Simulation summary

WC predicts that rhombohedral H$_6$RhY [R$\bar{3}$m, No. 166] (-3% uniaxial strain parallel to [0001]) has a volume per atom of 7.8 Å^3/atom.
r²SCAN+rVV10 gives monoclinic Ag$_4$NiTe$_4$ [P2$_1$/m, No. 11] a volume per atom of 22.4 Å^3/atom.
ωB97X predicts that tetragonal AgAlTe$_2$ [P$\bar{4}$m2, No. 115] has a volume per atom of 31.2 Å^3/atom. Measurements on AgAlTe2 (I-42d) find a volume of 29.31 Å³/atom (diffraction).
vdW-DF3-opt2 predicts that rhombohedral AlBiO$_3$ [R$\bar{3}$, No. 148] has a volume per atom of 14.2 Å^3/atom.
r2SCAN gives monoclinic FeNbTe$_3$ [P2$_1$/m, No. 11] (spin polarization neglected) a volume per atom of 26.7 Å^3/atom.
r2SCAN gives CeNa₂F₆ [P321] a volume per atom of 12.5 Å^3/atom.
r²SCAN+U predicts that monoclinic FeNpO$_4$ [P2$_1$/c, No. 14] has a volume per atom of 12.9 Å^3/atom.
LDA predicts that trigonal AlH$_2$N [P3m1, No. 156] has a volume per atom of 9.3 Å^3/atom.
SevenNet-0 (machine-learned potential) gives tetragonal F$_6$KTa [P4$_2$/mcm, No. 132] a volume per atom of 17.8 Å^3/atom.
r2SCAN gives a random alloy of Cr$_{2.25}$Fe$_{0.75}$C [Pnma, No. 62] a volume per atom of 9.7 Å^3/atom.
r2SCAN predicts that Y2Au6Cd [Fmmm] has a volume per atom of 20.2 Å^3/atom.
HISS gives cubic MoNbTaW [F$\bar{4}$3m, No. 216] (+0.75% uniaxial strain parallel to [001]) a volume per atom of 16.6 Å^3/atom.